First-principles data

Calculations on Ba4AuIn2 (I4/mmm, no. 139) with r2SCAN yield a Ba 5d partial density of states at the Fermi level per eV per Ba atom of 0.64, an Au 5d partial density of states at the Fermi level per eV per Au atom of 0.028, an In 5s partial density of states at the Fermi level per eV per In atom of 0.038 and an In 5p partial density of states at the Fermi level per eV per In atom of 0.79.
With optB88-vdW, we obtain for ilmenite-type ZnSnO3 (R-3) (+3.6% uniaxial strain along [0001]) a theoretical band-gap energy of 1.3 eV. As measured, unstrained ZnSnO3 (R-3) has an optical gap of 3.7 eV (at an unstated temperature, by optical absorption).